First-principles data

Calculations on orthorhombic In3PAsSb (Imm2) with DFT (PBEsol) yield a bulk modulus K of 54 GPa.
Calculations on rhombohedral yttrium lutetium boride YLu2B6 (R-3m) with DFT (PBEsol) yield a bulk modulus K of 182 GPa.
Calculations on monoclinic lithium beryllium nitride LiBeN (P21/c) with r2SCAN+rVV10 yield a bulk modulus K of 101 GPa.
Calculations on HfTiC2 (P4/mmm) with DFT (PBEsol) yield a bulk modulus K of 255 GPa.
Calculations on orthorhombic calcium lead oxide Ca2PbO4 (Pbam) with r2SCAN+rVV10 yield a bulk modulus K of 122 GPa.
With DFT-LDA, we obtain for trigonal sodium germanide NaGe2 (P-3m1) a bulk modulus K of 37 GPa.
With DFT (PBEsol), we obtain for rock-salt BaO (Fm-3m) a bulk modulus K of 78 GPa. In the lab, BaO (Fm-3m) shows a bulk modulus of 75.4 GPa.
With DFT-LDA, we obtain for SrCaS2 (P4/mmm) a bulk modulus K of 62 GPa.